Simulation summary

Task: estimate the r2SCAN+U result for Rb2MoBr4 (P4/mmm).
Answer: density 3.56 g/cm3 and formation energy with respect to competing phases 53 meV/atom

Q: What does HSE06+D3 give for NaZnF3 (Pnma)?
A: The V/N is 11 Å3/atom.
When it is measured, the volume is 11.72 Å³/atom (293 K, diffraction).